DFT results

BaMnCoAs2 (space group I-4m2, tetragonal) by r2SCAN meta-GGA => quadrupole coupling size (Mn) 19.5 MHz, highest NQR line (Mn) 5.75 MHz, field gradient Vzz (Co) -1.92 ×10²¹ V/m², field gradient's asymmetry (Co) 0.25, quadrupole coupling size (Co) 19.5 MHz, highest NQR line (Co) 4.15 MHz
Ni2Zn2Ge (space group P-3m1, trigonal), (11-20) surface plane, NM calculation by r2SCAN meta-GGA => work function 4.71 eV
Rb3NbTe2Se2 (space group Fmm2, orthorhombic) by r2SCAN+rVV10 => calculated least direct gap 1.66 eV, calculated band gap with spin-orbit coupling 1.57 eV
WO3 (space group P-421m) by HSE06 hybrid DFT => volume 13.9 Å³/atom [measured: WO3 (P21/c): volume 13.22 Å³/atom (diffraction)]
hafnium zirconate (HfZrO4) (space group P21, monoclinic), O self-interstitial (O(i)), at the allowed chemical potentials that minimize its formation energy by r2SCAN with HSE06 band edges => formation energy with Fermi level at valence band top (charge +2) 1.08 eV, formation energy with Fermi level at valence band top (charge +1) 1.87 eV, formation energy with Fermi level at valence band top (charge 0) 2.67 eV, formation energy with Fermi level at valence band top (charge -2) 7.07 eV
CaLa2N (space group R-3m, rhombohedral) by r2SCAN+rVV10 => absorption of a small sphere in water (400 to 700 nm) 36 μm²/μm³, absorption of a small sphere in water (700 to 1350 nm) 8.4 μm²/μm³
Ni2GeO4 (space group Fd-3m) by HSE06 hybrid DFT => calculated band gap 3.88 eV
zincblende SiGe (space group F-43m, cubic), P-P pair (PSi–PGe), alloy with ordered site occupancy by HSE06 hybrid DFT (remark: P_Ge–P_Si(+2) can rearrange into a lower defect; P_Ge–P_Si can rearrange into a lower defect) => net spin moment (charge +2) 0 μB